Computed values

1. PbZn₂SeTe₂ in P3m1: rVV10 formation enthalpy -0.29 eV/atom
2. Sr₅CaCd₄ intermetallic in P4/mmm: r2SCAN formation enthalpy -0.28 eV/atom
3. Sc₆Sn₂S (scandium tin sulfide) in P3̄m1: PBEsol formation enthalpy -0.82 eV/atom
4. MgZn₄S₅ (magnesium zinc sulfide) in I4̄m2: LDA formation enthalpy -1.01 eV/atom
5. Ta₂Ni₃ intermetallic in P4/nmm: SevenNet-l3i5 (machine-learned potential) formation enthalpy -0.30 eV/atom
6. La₄Mg₃Co₂ intermetallic in P2/m: r2SCAN formation enthalpy -0.05 eV/atom
7. cubic SrTiO3 in Pm-3m: r2SCAN formation enthalpy -3.45 eV/atom; vs expt.: formation enthalpy -398.9 kcal/mol
8. ThO₂ (thorium oxide) in Fm3̄m: rev-vdW-DF2 formation enthalpy -4.08 eV/atom; vs expt.: formation enthalpy -1222 kJ/mol (298 K)
9. Hf₃ZrAg₂ intermetallic in P4mm: r2SCAN formation enthalpy -0.10 eV/atom
10. TlMoF₄ (thallium molybdenum fluoride) in C2/c: r²SCAN+U formation enthalpy -2.55 eV/atom
11. ZrTiV₃Ir intermetallic in R3m: r2SCAN formation enthalpy -0.45 eV/atom
12. AcAg₃F₈ (actinium silver fluoride) in Cm: r2SCAN formation enthalpy -2.30 eV/atom
13. Au₃Si (gold silicide) in I4/mmm: r2SCAN formation enthalpy 0.22 eV/atom
14. Cs₂RhOCl₅ in Cmcm: r²SCAN+rVV10 formation enthalpy -1.46 eV/atom
15. pyrite-type RuO₂: vdW-DF-cx formation enthalpy -1.10 eV/atom; vs expt.: RuO2 (P42/mnm): formation enthalpy -72.8 kcal/mol (298 K)
16. Sc₉HfIn₂ intermetallic in P4/mmm: r2SCAN formation enthalpy -0.20 eV/atom
17. RbMnUTe₃ (rubidium manganese uranium telluride) in P2₁/m: r²SCAN+rVV10 formation enthalpy -1.03 eV/atom
18. RbEuS₂ (rubidium europium sulfide) in R3̄m: r²SCAN+rVV10 formation enthalpy -1.86 eV/atom
19. ZrTaCo₄ intermetallic in F4̄3m: HSE06 (remark: doubtful: it includes the strain energy of another functional's geometry) formation enthalpy 0.08 eV/atom
20. YTh₃O₈ (yttrium thorium oxide) in C2/m: r2SCAN formation enthalpy -3.88 eV/atom
21. PbMoF6 in I4/m: PBEsol formation enthalpy -2.39 eV/atom
22. Ti₃MoC₃N in R3m: PBEsol formation enthalpy -0.99 eV/atom
23. A15 Nb₃Ga: r2SCAN formation enthalpy -0.24 eV/atom
24. ferroelectric LiNbO3 in R3c: r2SCAN formation enthalpy -2.80 eV/atom; vs expt.: formation enthalpy -1342 kJ/mol, or -2.782 eV/atom (rhombohedral, powder, 298 K, oxide melt solution calorimetry with thermochemical cycle)